Computed values

| formula | space group | expt. | theory | remark | result |
|---|---|---|---|---|---|
| monoclinic La2NiScO6 | P21/c, No. 14 | - | r2SCAN+U | - | antiferromagnetic transition temperature 8.4 K; mean-field ordering temperature 18 K; Curie-Weiss temperature θCW -3.3 K |
| NbV2Ga4 | I4/mmm | - | DFT-r2SCAN | The state that began with all its spins parallel has lost its moments, and lies 128 meV per spin above this order in r2SCAN, which is far less than parallel spins do in the model. So its spins don't follow the model, and none of these values can be relied on | antiferromagnetic transition temperature 1020 K; mean-field ordering temperature 1500 K; spin-wave bandwidth 655 meV; largest spin-wave velocity 170 km s⁻¹; slowest magnon speed 120 km s⁻¹ |
| MnGa2I8 | C2/m | - | r2SCAN+U+rVV10 | - | antiferromagnetic transition temperature 1.2 K; mean-field ordering temperature 1.8 K; Curie-Weiss temperature θCW -2.2 K; spin-wave bandwidth 0.21 meV; largest spin-wave velocity 0.17 km s⁻¹; slowest magnon speed 0.06 km s⁻¹ |
| V3Cr2Al | P4/mmm | - | DFT-r2SCAN | The state that began with all its spins parallel has lost its moments, and lies 26 meV per spin above this order in r2SCAN, which is far less than parallel spins do in the model. So its spins don't follow the model, and none of these values can be relied on | antiferromagnetic transition temperature 1320 K; mean-field ordering temperature 1940 K; Curie-Weiss temperature θCW -3850 K; spin-wave bandwidth 735 meV; largest spin-wave velocity 160 km s⁻¹; slowest magnon speed 120 km s⁻¹ |
| Sc2FeGa | P4/mmm | - | DFT-r2SCAN | - | antiferromagnetic transition temperature 901 K; mean-field ordering temperature 1280 K; Curie-Weiss temperature θCW 1150 K |
| hexagonal AgNiSe2 | P63/mmc, No. 194 | - | DFT-r2SCAN | - | antiferromagnetic transition temperature 300 K; mean-field ordering temperature 377 K; Curie-Weiss temperature θCW 285 K; spin-wave bandwidth 324 meV; largest spin-wave velocity 37 km s⁻¹ |
| double perovskite SFWO | - | Néel temperature 35 K (roughly, from the magnetic response, on a polycrystal) | r2SCAN+U | - | antiferromagnetic transition temperature 18 K; mean-field ordering temperature 27 K; Curie-Weiss temperature θCW -37 K; spin-wave bandwidth 4.1 meV; largest spin-wave velocity 2.9 km s⁻¹; slowest magnon speed 2.3 km s⁻¹ |
| monoclinic Cs2Rb4ZnFeO5 | Cm, No. 8 | - | r2SCAN+U | - | antiferromagnetic transition temperature 1.4 K; mean-field ordering temperature 3.5 K; Curie-Weiss temperature θCW -3.5 K; spin-wave bandwidth 0.45 meV; largest spin-wave velocity 0.38 km s⁻¹ |
| V2O3 | C2/c | Néel temperature 150 K (monoclinic, approximate, coincides with first-order monoclinic-corundum transition) | DFT-r2SCAN | - | antiferromagnetic transition temperature 277 K; mean-field ordering temperature 447 K; spin-wave bandwidth 173 meV; largest spin-wave velocity 27 km s⁻¹ |
| tetragonal Ta2FePt | P4/mmm, No. 123 | - | DFT-r2SCAN | - | antiferromagnetic transition temperature 314 K; mean-field ordering temperature 433 K; spin-wave bandwidth 320 meV |
| tetragonal Ti4CoGe | P4/mcc, No. 124 | - | DFT-r2SCAN | With all its spins parallel, the crystal lies 9.6 meV per spin above this order in r2SCAN, which is far less than in the model. So its spins don't follow the model, and none of these values can be relied on | antiferromagnetic transition temperature 177 K; mean-field ordering temperature 260 K; Curie-Weiss temperature θCW 69 K; spin-wave bandwidth 311 meV; largest spin-wave velocity 30 km s⁻¹ |
| monoclinic NaLaNiWO6 | P21/m, No. 11 | - | r2SCAN+U | - | antiferromagnetic transition temperature 21 K; mean-field ordering temperature 26 K; Curie-Weiss temperature θCW -23 K; spin-wave bandwidth 7.2 meV; largest spin-wave velocity 4.6 km s⁻¹; slowest magnon speed 3.4 km s⁻¹ |